r²SCAN run on UAgSmO₅ in P2₁/c finished: cell volume per atom = 15.0 A^3/atom
r²SCAN run on Hf₃PrF₁₅ in R3m finished: E_f = -4.13 eV per atom
r²SCAN+SOC run on SnMnCuSe₄ in Imma finished: orbital magnetic moment of copper with spins along c = 0.007 μ_B, orbital magnetic moment of copper with spins along the a axis = 0.005 μ_B
r²SCAN+rVV10 run on NpNa₃Ge₂Te₆ in C2/m finished: neptunium 6d density of states at the Fermi energy per eV per neptunium atom = 0.19, neptunium 5f density of states at the Fermi energy per eV per neptunium atom = 0.43, germanium 4s density of states at the Fermi energy per eV per germanium atom = 0.39, germanium 4p density of states at the Fermi energy per eV per germanium atom = 0.030, tellurium 5s density of states at the Fermi energy per eV per tellurium atom = 0.003, tellurium 5p density of states at the Fermi energy per eV per tellurium atom = 0.47
G₀W₀@r²SCAN run on FeRbSiO₄ in P31c, start: r²SCAN finished: E_g (G0W0/r2SCAN) = 5.25 eV, minimum spin-conserving direct band gap (r2SCAN+G0W0) = 5.26 eV, exchange splitting of the conduction band minimum from G0W0 on top of r2SCAN = 0.00 eV, valence band edge spin splitting (G0W0 on r2SCAN) = 0.00 eV
r²SCAN+rVV10 run on PtTe₂ in P6₃mc finished: plasma frequency = 2.27 eV, root mean square (RMS) electron velocity on the Fermi surface = 4.11 ×10⁵ m/s, ρλ = 42.0 ×10⁻¹⁶ Ω m², minimum plasma frequency = 2.23 eV, ω_p,max = 2.29 eV, ρ × λ (best axis) = 40.4 ×10⁻¹⁶ Ω m² [observed: PtTe2 (P-3m1): plasma energy 3.43 eV (in the basal plane, 10 K, Drude-Lorentz fit to infrared conductivity)]
r²SCAN run on CuPtNb₆ in Pm3̄ finished: reflectance dip wavelength = 550 nm, reflectance at the local minimum of the reflection spectrum = 63 %
r²SCAN run on AgCu₈ in I4/mmm finished: bulk modulus = 153 GPa
r²SCAN run on BiLiO₃ in Pnna finished: magnetization M = 0.00 μB per atom
r²SCAN run on Hf2ZrNi4As4 in Pm finished: mean Hf Bader volume = 13.5 Å^3, mean Zr Bader volume = 13.7 Å^3, mean Ni Bader volume = 13.0 Å^3, mean As Bader volume = 20.6 Å^3
r²SCAN run on Cr₄ScCuS₈ (100) surface in F4̄3m finished: E_surf = 0.58 J m-2
r²SCAN run on AlHg₂CuTe₄ in Pmn2₁, uniaxially strained by -2% along [100] finished: median of the optical transition energies = 3.535 eV, strain-induced change in total energy = 2.125 meV per atom, uniaxial tensile stress (negative in compression) = -1.072 GPa
r²SCAN+U+rVV10 run on CrFeO₂Cl₂ in Pmm2 finished: magnetization M = 0.50 μB per atom
r²SCAN run on GaAuY in Imm2 finished: hyperbolic window width = 0.00 eV, average interband ε₂ between 800 and 2500 nm = 29
r²SCAN shifted to the HSE06 gap run on Be₂LiK₂F₇ in P4̄2₁m finished: refractive index for 589 nm light polarised normal to the c axis = 1.34, refractive index along the c axis at 589 nm = 1.35
r²SCAN run on FeNbB₃ in Cmcm finished: maximum spin moment within an atomic sphere = 1.82 μ_B
evGW0 from r²SCAN run on GaN finished: minimum vertical QP gap in eigenvalue-only self-consistent GW with fixed W (evGW0) = 3.65 eV [observed: band gap 3.44 eV (direct)]
r²SCAN run on CuNi₃Sr₂Ge₂ in P3m1 finished: E_f = -0.39 eV per atom
r²SCAN shifted to the HSE06 gap run on Dy₃NdS₆ in P2₁/m (remark: 4f levels left out) finished: theoretical absorption onset energy minus bandgap = 0.64 eV, direct absorption edge (α = 10 μm⁻¹) = 3.76 eV, direct absorption coefficient at 589 nm = 0.043 per μm, ideal PCE at 0.5 μm absorber thickness (direct transitions only) = 10.3 %
r²SCAN run on NbHfCa₂As₄ in P2/m finished: average interband ε₂ between 800 and 2500 nm = 14
HSEsol run on ScYAsTe (112̄0) surface in R3m, 6.0 Å slab (remark: doubtful: it includes the strain energy of another functional's geometry) finished: E_surf = 1.16 J m-2
r²SCAN run on FeTaAs in F4̄3m finished: cell volume per atom = 15.1 A^3/atom
r²SCAN+rVV10 run on V₅S₈ in P312 (remark: metallic, and in good metals electrons carry most of the heat) finished: Pugh ratio (K/G) = 1.34, longitudinal sound velocity = 5.79 km s⁻¹, shear wave velocity = 3.54 km s⁻¹, average elastic wave velocity v_m = 3.91 km s⁻¹, Debye temperature T_D = 460 K, κ_ph,min = 1.1 W/mK
r²SCAN run on ReP₂O₇ in P2₁ finished: distance to the convex hull = 0.0 meV per atom, cohesive energy E_c = 5.50 eV per atom, ρ = 4.48 g/cm³, formation energy with SOC = -2.069 eV per atom
r²SCAN run on NiTa₂P in Amm2 finished: imaginary part of the dielectric constant due to interband transitions at 0.5 eV = 45, imaginary part of the dielectric constant due to interband transitions at 0.75 eV = 35, imaginary part of the dielectric constant due to interband transitions at 1 eV = 25, imaginary part of the dielectric constant due to interband transitions at 1.25 eV = 25, imaginary part of the dielectric constant due to interband transitions at 1.5 eV = 28, imaginary part of the dielectric constant due to interband transitions at 2 eV = 26
a dielectric-dependent hybrid+SOC run on YSc0.75In0.25O3/LaScO3 on KTaO3(001) (remark: this method failed a lab check: barrier for electrons) finished: electron barrier from YSc₀.₇₅In₀.₂₅O₃ into LaScO₃ = -0.322 eV
r²SCAN+U run on Cu₂NiMn₃P₆O₂₄ in P1 finished: cell volume per atom = 11.4 A^3/atom
HSEsol run on Nb₄O₅ in P4₂/nmc finished: DOS within ~0.4 eV of E_F = 0.175 states/eV per atom
r²SCAN run on VGe₂ in I4/mcm finished: reflectivity at 450 nm = 52 %, reflectivity at 550 nm = 54 %, reflectivity at 633 nm = 55 %, reflectivity at 650 nm = 55 %
HSE run on LaSeCl (100) surface in Pnma, top layer Se, then Cl, from the bulk band edges finished: E_vac − E_CBM = 4.97 eV
r²SCAN+U run on NaNi(SO₄)F·2H₂O in P2₁/m finished: effective electron mass at 7° to the ab-plane normal = 23 m0
r²SCAN+U shifted to the HSE06 gap run on UHgK₂Cl₆ in R3 finished: zero-frequency electronic refractive index = 1.63, ion-clamped dielectric constant = 2.66, n at 589 nm = 1.66, Δn (long-wavelength limit) = 0.010, birefringence (λ = 589 nm) = 0.014, V-number = 28